crystal; symmetry; case; measured; theory; volume per atom [A^3/atom]
IrB3; P63/mmc, hexagonal; -; -; r²SCAN; 8.5
Y4Ag2ZnGa; R-3m, rhombohedral; -; -; HSE06; 23.8
SrCu3Ti4O12; Im-3, cubic; -; -; r²SCAN; 10.2
NaMgPdAgSb2; R3m; -; -; r2SCAN+rVV10; 22.2
LiGaSe2; P-4m2, tetragonal; -; LiGaSe2 (Pna21): volume 22.98 Å³/atom (diffraction); r2SCAN+D3(BJ); 22.7
auricupride (Cu3Au); -; -; volume 13.08 Å³/atom (diffraction); optB86b-vdW; 13.2
Rb2Li2ZrTe4; C222, orthorhombic; -; -; HSE06; 36.6
Pd2NiIn4; R-3m, rhombohedral; -; -; PBEsol; 19.8
WFe4Pt; F-43m, cubic; -; -; r²SCAN; 12.7
Zr2O; P-3m1, trigonal; -; -; r²SCAN; 16.1
Y6PdTe2; Pnma, orthorhombic; -; -; r2SCAN+rVV10; 28.2
Co2C; Pnnm; -; volume 9.38 Å³/atom (diffraction); HSEsol; 8.4
LiAgGa2Sn2Se8; Imm2; -; -; PET-OMAD-S (machine-learned potential); 23.5
HfNi4Ag; F-43m, cubic; -; -; r²SCAN; 12.8
MgZn2; C2/c; +0.5% biaxial strain in the (001) plane; unstrained MgZn2 (P63/mmc): volume 16.23 Å³/atom (diffraction); PBEsol; 16.1
CaNi3ZnAl; P2/m; -0.5% uniaxial strain along [100]; -; BEEF-vdW; 15.4
La2Mg17; R-3m, rhombohedral; -; La2Mg17 (P63/mmc): volume 25.05 Å³/atom (diffraction); r²SCAN; 24.7
Ba3Sn2; P4/mbm, tetragonal; -; -; r2SCAN+rVV10; 42.2
C10H10Cl2CoN2O2; C2/c; -; -; r2SCAN+rVV10; 10.8
MgO; R3m, rhombohedral; -; MgO (Fm-3m): volume 9.35 Å³/atom (300 K, diffraction); PBEsol+D3(BJ); 12.0
CaNbO2F; Pbcm; -; -; r²SCAN; 12.7
RbErS2; R-3m, rhombohedral; -; volume 26.67 Å³/atom (293 K, diffraction); r2SCAN+rVV10; 26.3
HfNb2Mo3; P4/mmm; -; -; r²SCAN; 17.1
C10H20N4O4S; P-1, triclinic; -; -; r2SCAN+rVV10; 8.4